Calculated properties

Within r2SCAN+rVV10, C16H16BrNO4 (Cc) is found to have an E_form of -0.2 eV/atom.
Within r2SCAN+rVV10, Y4IrSe2 (Cmcm) is found to have a saturation magnetization of 0.020 T and a spin polarization P at the Fermi energy of 19 %.
Pd7In3 (C2/m) was studied in r²SCAN, where its modulus of elasticity in shear equals 49 GPa and its modulus of elasticity in tension equals 133 GPa.
Within r2SCAN with HSE06 band edges, a Mg atom occupying a Na lattice site in Rb2Na3ReO6 (C2/m) (site multiplicity 4, Wyckoff letter h, frac. coords 0 0.17 0.5) (remark: further charges may be stable) is found to have a no. of unpaired electrons for defect charge +1 of 0.00 and a no. of unpaired electrons for defect charge 0 of 1.
Within r2SCAN+rVV10, Pnma IrGe(001) on F-43m BAs(110) (remark: this method failed a lab check: work of separation) is found to have an ideal work of separation (W_sep) of 1.77 J m⁻².
A defect pair of a F atom occupying a N lattice site and a Sc atom occupying a Ga lattice site in wurtzite gallium(III) nitride (P6_3mc) was studied in r²SCAN, where its pairing energy for (F_N-Sc_Ga)^•• from F_N^•• + Sc_Ga^× (> 0 is attractive) equals 0.33 eV and its pairing energy for (F_N-Sc_Ga)^× from F_N^× + Sc_Ga^× (> 0 is attractive) equals 0.55 eV.
As measured, LaTaN2O (alloy, Imma) has a band gap of 2.0 eV (optical measurement). LaTaN2O (Fmmm) was studied in TASK, where its calculated smallest direct gap equals 1.370 eV.
TiZnSi (Cmcm) was studied in r²SCAN, where its E_form equals -0.4 eV/atom.